We ran r2SCAN on orthorhombic CoPt₃ (Imm2) and found that its E_above_hull is 95 meV per atom, its cohesive energy is 5.48 eV atom⁻¹, its Fermi-level density of states is 0.98 per eV per atom, its band-structure Sommerfeld coefficient γ_band is 9.28 mJ/(mol K²), its density is 18.35 g/cm^3 and its spin-orbit-corrected formation energy per atom is -0.027 eV atom⁻¹. We ran r2SCAN on ThCr2Si2-type KNi2Se2 (I4/mmm) and found that its E_above_hull is 39 meV per atom, its cohesive energy is 3.67 eV atom⁻¹, its Fermi-level density of states is 0.55 per eV per atom, its band-structure Sommerfeld coefficient γ_band is 6.45 mJ/(mol K²) and its density is 5.18 g/cm^3. Experimentally, KNi2Se2 (I4/mmm) has a Sommerfeld coefficient of 44 mJ/(mol K²) (with a mass enhanced only at low temperatures, from 2 to 10 K, by heat capacity, on a powder).